Calculated properties

V₄C [I4₁/amd] by r²SCAN -> optical reflectivity R at 450 nm 58 %, optical reflectivity R at 550 nm 56 %, optical reflectivity R at 633 nm 58 %, optical reflectivity R at 650 nm 59 %
Sc2FeAg [P4/mmm] by r²SCAN -> first-neighbor distance r(Sc–Fe) 2.76 Å, first-neighbor distance r(Sc–Ag) 2.98 Å
La2RhPdAs2O2 [P-4m2] by r²SCAN -> La 5d PDOS at EF (states/eV/La atom) 0.17, La 4f PDOS at EF (states/eV/La atom) 0.050, Rh 4d PDOS at EF (states/eV/Rh atom) 0.95, Pd 4d PDOS at EF (states/eV/Pd atom) 0.45, As 4s PDOS at EF (states/eV/As atom) 0.013, As 4p PDOS at EF (states/eV/As atom) 0.53
Ba₂Rh₅Sn₄ [Fmmm] by r²SCAN -> elastic tensor component C44 27.2 GPa, elastic tensor component C55 58.2 GPa, elastic tensor component C66 35.9 GPa
Ba₂Cu₂NpSe₅ [C2/m] by r²SCAN+rVV10 -> average net Bader charge per Ba atom 1.44 e, average net Bader charge per Cu atom 0.35 e, average net Bader charge per Np atom 1.84 e, average net Bader charge per Se atom -1.09 e
Ba₂CaH₆ [Cmce] by an estimate of Ce³⁺'s light (r²SCAN+U ΔSCF and a learned potential's force constants, scaled to measurement) -> predicted energy of the 5d–4f luminescence of Ce³⁺ 1.51 eV
r-BS [R3̄m] by HSE -> calculated electronic band gap 3.0 eV [experiment: band gap = 3.1 eV (rhombohedral layered r-BS, powder, 300 K, UV-visible absorption spectroscopy)]
ScAl₃N₄ [Amm2], -1.6% uniaxial strain parallel to [010] by r²SCAN -> volume 11 Å^3/atom
TaNiB [Cmcm] by r²SCAN -> theoretical density 12.63 g/cm³, energy relative to competing phases 31 meV per atom, cohesion energy 6.91 eV/atom, D(EF) 0.33 per eV per atom
La2Rh5Cu2Sb [P4/mbm] by r²SCAN -> ε1 at 633 nm 2.5, imaginary relative permittivity (2nk) at 633 nm 20
ErCo9Si2 [I41/amd] by r²SCAN -> theoretical density 8.66 g/cm³
CaTiN₂ [P4/nmm] by r²SCAN -> average net Bader charge per Ca atom 1.50 e, average net Bader charge per Ti atom 1.98 e, average net Bader charge per N atom -1.74 e
Ag2CrV2S6 [C2/m] by HSE -> calculated minimum direct band gap 1.03 eV
CsAg₃S₂ [C2/m], negative charge carriers (e⁻) by r²SCAN + SOC (remark: The undoped crystal's own electrons and holes change the coefficient by 10 μV/K or more up to 10¹⁸ per cm³ at 900 K, and the second set's often at heavier doping and lower temperature too. Those values hang on the gap, and on giving electrons and holes the same relaxation time. r2SCAN usually makes a gap too narrow. HSE06 gives these bands a gap of 1.31 eV) -> Seebeck coefficient at room temperature and a carrier concentration of 1e+18 cm⁻³ -328 μV/K, Seebeck coefficient at room temperature and a carrier concentration of 1e+19 cm⁻³ -149 μV/K, Seebeck coefficient at room temperature and a carrier concentration of 1e+20 cm⁻³ -45 μV/K
Ti4Pd3Al2 [C2/m] by r²SCAN -> average net Bader charge per Ti atom 1.06 e, average net Bader charge per Pd atom -1.76 e, average net Bader charge per Al atom 0.51 e
Ag₂PtBr₆ [R3̄] by r²SCAN+rVV10 -> ΔE_hull 0.0 meV per atom, cohesion energy 2.78 eV/atom, theoretical density 6.31 g/cm³, SOC-corrected formation energy -0.406 eV/atom [experiment: Ag2PtBr6 (phase not stated): formation enthalpy = -398 kJ/mol (single crystal, 298 K)]
RbBi2Br7 [P-1] by r²SCAN+rVV10 -> ΔE_hull 6 meV per atom, cohesion energy 2.70 eV/atom, theoretical density 5.05 g/cm³, SOC-corrected formation energy -0.997 eV/atom
MgSbTe [Pm] by r²SCAN+rVV10 -> theoretical density 4.67 g/cm³, energy relative to competing phases 22 meV per atom, cohesion energy 3.04 eV/atom, D(EF) 0.03 per eV per atom
D022 NbAl₃ [I4/mmm] by MS-PBEl -> volume 16 Å^3/atom
Fddd TiSi2(111) on C2/m Al2O3(100) by r²SCAN+rVV10 with HSE06 band edges (remark: this method failed a lab check: a barrier's change between two metals on one substrate) -> φBn 2.94 eV, φBp 3.70 eV
Ca₄TiN₄ [P1̄], interstitial H atom (Hᵢ), under the most favorable growth conditions for the defect by r²SCAN with HSE06 band edges (remark: further charges may be stable) -> defect formation energy E^f for a mid-gap Fermi level 0.42 eV
P6/mmm ZrB₂(0001) on an I4₁/amd BaCu₂O₂(112) substrate by r²SCAN+rVV10 -> shortest distance across the interface 2.07 Å, interface dipole (ID) 1.08 eV
MgScAlO4 [R3m] by r²SCAN -> first-neighbor distance r(Al–O) 1.85 Å, first-neighbor distance r(Mg–O) 1.95 Å, first-neighbor distance r(Sc–O) 2.13 Å
W2Ru5 [R-3m] by HSE -> E_form 0.2 eV/atom